Compound & Space group & System & Functional & Remark & Formation energy [eV/atom] & experiment \\
\hline
monoclinic V$_3$O$_5$F & Pm, No. 6 & - & r²SCAN+U & - & -2.59 & - \\
cubic CaTiO$_3$ & Pm$\bar{3}$m, No. 221 & on the r2SCAN structure & RPA & from hcp Ti & -3.31 & CaTiO3 (Pnma): formation enthalpy -1661 kJ/mol (298 K, Kubaschewski's thermochemical tables) \\
tetragonal Cs$_2$Am(AsO$_4$)$_2$ & I4$_1$/amd, No. 141 & - & r2SCAN & - & -1.97 & - \\
Li4Ra3P4 & Immm & - & r2SCAN & - & -0.94 & - \\
orthorhombic EuCa$_2$Zn$_2$ & Cmmm, No. 65 & - & MACE-MPA-0 (machine-learned potential) & - & -0.20 & - \\
orthorhombic Pd$_5$Al & Cmmm, No. 65 & - & r2SCAN & - & -0.45 & - \\
monoclinic TiAl$_2$ & C2/m, No. 12 & - & r2SCAN & - & -0.45 & - \\
tetragonal Ta$_3$Mo$_2$Co & P4/mmm, No. 123 & - & PET-OMat-S (machine-learned potential) & - & -0.16 & - \\
TaIrGe & P-43m & - & HSE06 & doubtful: it includes the strain energy of another functional's geometry & -0.47 & - \\
AgNbO3 & R3c & - & r2SCAN & - & -2.08 & - \\
C11b HfPd$_2$ & - & - & PBEsol & - & -0.82 & - \\
tetragonal NbSn & I4/mmm, No. 139 & - & rVV10 & - & 0.00 & - \\
tetragonal K$_5$MnZrTaO$_5$F$_6$ & P4/nmm, No. 129 & - & r²SCAN+U+rVV10 & - & -3.12 & - \\
RbCaInBr6 & P-31c & - & r²SCAN+rVV10 & - & -1.65 & - \\
alpha-B$_2$O$_3$ & P3$_1$21, No. 152 & - & PBE0 & - & -2.47 & formation enthalpy -1273.5 kJ/mol, or -2.6398 eV/atom (hexagonal, 298 K) \\
triclinic ScSiBi$_4$ & P$\bar{1}$, No. 2 & - & r²SCAN+rVV10 & - & -0.23 & - \\